DFT results

compound	symmetry	functional	result	lab value
NbRh3	Pm-3m	PBEsol	density 11.73 g/cm³; mean distance to the nearest neighbour 2.719 Å; lattice constant a 3.845 Å; mean distance from the Nb site to its 12 nearest neighbours 2.719 Å	a = 3.857 Å (diffraction)
Co1 O5 Te2	No. 113	r2SCAN+U	formation energy -1.09 eV per atom	-